First-principles data

At the DFT-HSE06 level, Al₄Cu₅ [#139] shows a calculated band gap of 0.00 eV.
According to DFT-r2SCAN, Sr3IrZn3 [C2/m] has an elastic constant (C11) of 44.7 GPa, an elastic constant (C12) of 25.0 GPa, an elastic constant (C13) of 21.0 GPa, an elastic constant (C22) of 57.3 GPa, an elastic constant (C23) of 35.3 GPa and an elastic constant (C33) of 67.7 GPa.
According to DFT-r2SCAN, SrMgPd2Zn2 [P-3m1] has a permittivity at 633 nm (ε1) of -8.3 and a permittivity at 633 nm (ε2) of 16.
At the DFT-r2SCAN level, Rb3LuCl6 [R-3] shows a r2SCAN gap without the coupling of 5.84 eV.
According to DFT-HSE06, ordered Ba₀.₅Sr₀.₅NbO₃ [#225] (at 10 GPa) has a lowest optical phonon at the zone centre (negative if imaginary) of 88.77 cm⁻¹.
At the DFT-PBEsol level, Ru₂MoTi [#225] shows a magnetic moment of 0.00 μB per atom.
At the PET-OMat-S (machine-learned potential) level, ordered In₀.₂Sc₀.₈N [#87] (-1.5% equibiaxial strain in (001)) shows an energy relative to the unstrained cell of 6.577 meV/atom and a mean in-plane stress, positive in tension of -6.149 GPa.
At the DFT-r2SCAN level, Ir₂Ni₃Sr [#63] shows a sizes of spin moments (with spin-orbit coupling, Ir) of 0.29 μB and a net spin moment (with spin-orbit coupling) of 2.04 μB per formula unit.
At the r2SCAN+rVV10 level, NbTe₄ (111) [P4/mcc]/In₆WO₁₂ (0001) [R-3] (remark: this method failed a lab check: work of separation) shows a work of separation of 0.47 J/m².
At the r2SCAN+U+rVV10 level, Mg2VI6 [P-31m] shows an energy above hull of 0.0 meV/atom, a density of 4.71 g/cm³ and a formation energy with spin-orbit coupling of -1.055 eV/atom.
According to HISS+SOC, anti-K2NiF4-type Bi₂Ca₄O has a calculated smallest direct gap of 1.475 eV.
According to optB88-vdW, InTi [#51] has a formation energy of -0.08 eV per atom.
At the rVV10 level, a freestanding sheet of Pd₂Se₃ [#63] (3 monolayers) shows a cleavage energy of 0.44 J/m².
According to DFT-HSE06, GaCu₂Fe [#123] has a magnetic moment of 0.70 μB per atom.
At the DFT-r2SCAN level, OsAc₆O₁₂ (0001) [#148] shows a surface energy of 0.66 J/m².
According to r2SCAN+U, PdCuO₂ [#47] has an interband ε2 (3 eV) of 3.0 and an interband ε2 (5 eV) of 7.7.
At the r2SCAN+rVV10 level, RhW₃P₂ [#119] shows a magnetic moment of 0.00 μB per atom.
At the SevenNet-l3i5+D3(BJ) (machine-learned potential) level, BaCaSbF [P4/nmm] (remark: doubtful: it relaxed to a cell whose proportions differ from the given one's by over 8%) shows a lowest optical phonon at the zone centre (negative if imaginary) of 30.31 cm⁻¹.
According to r2SCAN with HSE06 band edges, W_Sb in ScBa₂SbO₆ [#225] has a unpaired electrons (charge +1) of 0.00, a unpaired electrons (charge 0) of 1, a unpaired electrons (charge -1) of 2 and a unpaired electrons (charge -2) of 3.
At the DFT-r2SCAN level, TiBaP₂ [#129] shows a formation energy of -1.26 eV per atom.
At the r2SCAN+rVV10 level, AlIn₂AsP₂ [#9] shows a magnetic moment of 0.00 μB per atom.
According to r2SCAN + SOC, SnAg₂BaSeS₃ [#1] (remark: The undoped crystal's own electrons and holes change the coefficient by 10 μV/K or more up to 10¹⁸ per cm³ at 900 K, and the second set's often at heavier doping and lower temperature too. Those values hang on the gap, and on giving electrons and holes the same relaxation time. r2SCAN usually makes a gap too narrow. HSE06 gives these bands a gap of 1.21 eV) has a undoped conductivity over relaxation time (best conducting, 600 K) of 0.0049 ×10¹⁸ per Ω m s, a undoped conductivity over relaxation time (best conducting, 900 K) of 0.077 ×10¹⁸ per Ω m s, a undoped conductivity over relaxation time (second, 600 K) of 0.0040 ×10¹⁸ per Ω m s, a undoped conductivity over relaxation time (second, 900 K) of 0.062 ×10¹⁸ per Ω m s, a undoped conductivity over relaxation time (third, 600 K) of 0.0023 ×10¹⁸ per Ω m s and a undoped conductivity over relaxation time (third, 900 K) of 0.036 ×10¹⁸ per Ω m s.
At the DFT-r2SCAN level, Na₂Ca₂C₃O₉ [#38] (T/K = 300) shows a lattice thermal conductivity (a) of 1.9 W/(m K) and a lattice thermal conductivity (c) of 1.5 W/(m K).
According to DFT-r2SCAN, Ti₂CN [#166] has a shear modulus of 209 GPa and a Young's modulus of 502 GPa. Measurements on Ti2CN (alloy, Fm-3m) find a Young's modulus of 430 GPa (sound velocity).
At the DFT-r2SCAN level, Al_As (site 1 of 2) in La₅As₄S [#69] (1 out of 12) shows a substitution energy of 3.99 eV.
At the DFT-HSE06 level, CdRb₃H₅ [#140] ((001) in-plane biaxial strain of +2.4%, no out-of-plane cell relaxation) shows a calculated smallest direct gap of 4.239 eV.
At the DFT-PBEsol level, B2 NiAl [Pm-3m] (+3% shear strain between [110] and [001]) shows a density of states within about 0.2 eV of the Fermi level of 0.411 states/eV per atom, a mean Fermi velocity of 7.063 10⁵ m/s, an energy relative to the unstrained cell of 4.464 meV/atom and a shear stress of 4.015 GPa.
At the DFT-r2SCAN level, KClO₃ (potassium chlorate(V)) [#115] shows a formation energy of -0.80 eV per atom. Experiment gives KClO3 (P21/m) a formation enthalpy of -397.7 kJ/mol (298.15 K, National Bureau of Standards evaluation of thermochemical measurements).
According to SCAN0, C₈H₁₂N₄ [#2] (ε_[001] = +1.2%, uniaxial) has a calculated smallest direct gap of 5.981 eV.
At the optPBE-vdW level, Ag5PdAl [P1] (at 4 GPa) shows a density of states within about 0.2 eV of the Fermi level of 0.305 states/eV per atom.
At the r2SCAN+rVV10 level, In₂Cs₃Br₉ [#194] shows an energy above hull of 0.0 meV/atom, a cohesive energy of 3.03 eV/atom and a density of 4.60 g/cm³.
According to HSE06, of the electrons alone, at long wavelengths, rock-salt magnesium telluride has a birefringence of 0.000 and a refractive index of 2.773.